{"formula": "CrB", "sg": "Cmcm", "xc": "r2SCAN", "formation energy per atom [eV atom⁻¹]": -0.42, "measured": "formation enthalpy = -75.4 kJ/mol, or -0.391 eV/atom (orthorhombic)"}
{"formula": "Rb2PtH4", "sg": "P42/mnm", "case": "electrons", "xc": "r²SCAN with spin–orbit coupling", "S at carrier concentration 1e+18 cm⁻³ and T = 600 K [uV/K]": -712, "S at carrier concentration 1e+19 cm⁻³ and T = 600 K [uV/K]": -514, "S at carrier concentration 1e+20 cm⁻³ and T = 600 K [uV/K]": -318, "S at carrier concentration 1e+21 cm⁻³ and T = 600 K [uV/K]": -136}
{"formula": "CoPt3Cu8Al2", "sg": "Pm", "xc": "HSE06", "calculated band gap [eV]": 0.00}
{"formula": "Na2PdSe2", "sg": "Cmc2_1, orthorhombic", "xc": "HSE06+D3", "calculated minimum vertical gap between the valence and conduction bands [eV]": 2.21, "bandgap calculated with spin–orbit coupling (SOC) [eV]": 1.57, "calculated density [g cm⁻³]": 4.96, "E_compound − E_competing phases [meV per atom]": -43}
{"formula": "Co4Pd4PtNi4", "sg": "I4/m, tetragonal", "xc": "PBEsol+DMFT", "largest screened d-shell local moment in the paramagnetic phase [Bohr magnetons]": 1.636, "maximum instantaneous local moment of a d shell [Bohr magnetons]": 1.891}
{"formula": "V8Al3", "sg": "C2/m, monoclinic", "xc": "r2SCAN", "V 3d projected DOS at the Fermi level (states/eV per V atom)": 1.01, "Al 3p projected DOS at the Fermi level (states/eV per Al atom)": 0.17}
{"formula": "PdPtGa", "sg": "Pnma", "xc": "r2SCAN", "σ_abs/V for a small spherical nanoparticle in water at λ = 400–700 nm [μm²/μm³]": 18, "σ_abs/V for a small spherical nanoparticle in water at λ = 700–1350 nm [μm²/μm³]": 4.5}
{"formula": "MgMn2Pt3", "sg": "P4/mmm, tetragonal", "xc": "r2SCAN", "plasma frequency ωp [eV]": 3.55, "rms band velocity at the Fermi level [×10⁵ m/s]": 5.72, "ρ0λ product [×10⁻¹⁶ Ω m²]": 24.1, "ωp,min [eV]": 3.26, "ħω_p (max) [eV]": 4.06, "product of resistivity and electron mean free path along the most favourable axis [×10⁻¹⁶ Ω m²]": 17.9}
{"formula": "Zr4FeCoAs2", "sg": "Pm, monoclinic", "xc": "r2SCAN", "Vzz(Fe) [×10²¹ V/m²]": 4.63, "asymmetry parameter η of the Fe EFG tensor": 0.41, "Vzz(Co) [×10²¹ V/m²]": -2.54, "asymmetry parameter η of the Co EFG tensor": 0.66, "modulus of the cobalt nuclear quadrupole coupling e²Qq/h [MHz]": 25.8, "highest ν_NQR(Co) [MHz]": 5.28}
{"formula": "CoPtCu2", "sg": "P4mm, tetragonal", "xc": "PBEsol", "net spin moment [Bohr magnetons per atom]": 0.48}
{"formula": "CaAg3Zn", "sg": "I4mm, tetragonal", "xc": "r2SCAN", "shear modulus [GPa]": 12.3, "Young's modulus of elasticity [GPa]": 34.6, "Poisson coefficient": 0.41, "calculated density [g cm⁻³]": 6.85, "B [GPa]": 63.1, "AU": 6.2}
{"formula": "Nb3Au2", "sg": "I4/mmm, tetragonal", "xc": "r2SCAN", "remark": "metallic, and in good metals electrons carry most of the heat", "carrier thermal conductivity at room temperature according to the Wiedemann–Franz law [W/(m K)]": 26, "bulk-to-shear modulus ratio": 3.07, "vl [km/s]": 4.61, "vt [km/s]": 2.20, "average sound velocity [km/s]": 2.47, "Debye temperature θD [K]": 282, "minimal lattice thermal conductivity (k_min) [W/(m K)]": 0.74}
{"formula": "YBiO2Se", "sg": "Cmcm, orthorhombic", "case": "+2.4% biaxial strain in the (100) plane", "xc": "M06-SX", "calculated minimum vertical band gap [eV]": 2.836}
{"formula": "nickel monoboride", "sg": "Cmcm, orthorhombic", "case": "-4.5% uniaxial strain along [010]", "xc": "HSE06", "average volume per atom [Å3/atom]": 7.7, "measured": "unstrained NiB (Cmcm): volume = 8.02 Å³/atom (diffraction)"}
{"formula": "Zr3TlS", "sg": "Cmcm, orthorhombic", "xc": "r2SCAN", "S 3p orbital occupancy per atom": 4.3, "band center ε_3p − EF of occupied S states [eV]": -6.04}
{"formula": "Mg4TiN4", "sg": "P-1", "case": "Al on Ti's site", "xc": "r²SCAN with HSE06 band edges", "remark": "further charges may be stable", "acceptor ionization energy (0/−1) [eV]": 0.94, "charge-state transition level (0/−1) under the CBM [eV]": 1.85}
{"formula": "Ba2Pd5Ge4", "sg": "Fmmm", "xc": "r2SCAN", "Vzz(Ba) [×10²¹ V/m²]": 11.5, "asymmetry parameter η of the Ba EFG tensor": 0.63, "modulus of the barium nuclear quadrupole coupling e²Qq/h [MHz]": 65.8, "highest ν_NQR(Ba) [MHz]": 35.0, "Vzz(Ge) [×10²¹ V/m²]": 5.05, "asymmetry parameter η of the Ge EFG tensor": 0.84}
{"formula": "ML PtSe2 contacted by Td-WTe2", "xc": "r²SCAN+rVV10 with HSE06 band edges", "remark": "this method failed a lab check: a barrier's change between two contacts, against spectra", "barrier height ΦBn [eV]": 0.758, "barrier height ΦBp [eV]": 0.984}
{"formula": "Ba2AuAs", "sg": "Fm-3m, cubic", "xc": "r²SCAN with spin–orbit coupling", "SOC-induced valence-band spin splitting [meV]": 0.00, "spin-splitting parameter α of the valence band [eV Å]": 0.00, "magnitude of the conduction-band spin splitting [meV]": 0.00, "conduction-band spin-splitting constant α [eV Å]": 0.00}
{"formula": "Rb2UPu2S6", "sg": "C2/m, monoclinic", "xc": "HSE06", "calculated band gap [eV]": 2.34}
{"formula": "hP12-tungsten diboride", "xc": "RPBE", "single-crystal elastic constant C33 [GPa]": 658, "single-crystal elastic constant C44 [GPa]": 218, "single-crystal elastic constant C66 [GPa]": 216}
{"formula": "TiV2Ru", "sg": "F-43m, cubic", "xc": "r2SCAN", "formation energy per atom [eV atom⁻¹]": -0.34}
{"formula": "Na3CdIn3Cl8", "sg": "R-3m, rhombohedral", "xc": "HSE06", "calculated minimum vertical gap between the valence and conduction bands [eV]": 3.54, "bandgap calculated with spin–orbit coupling (SOC) [eV]": 3.08}
{"formula": "Heusler YAg2In", "xc": "r2SCAN", "temperature coefficient of resistivity at room temperature [% per K]": 0.34, "resistivity ρ at T = 77 K [uOhm cm]": 4.6, "lowest 8 nm nanowire resistivity among the three axes at room temperature [uOhm cm]": 37, "current-weighted average electron MFP ⟨ℓ⟩ at room temperature [nm]": 8.2, "τ_Drude (300 K) [fs]": 9.8, "carrier thermal conductivity at room temperature according to the Wiedemann–Franz law [W/(m K)]": 35}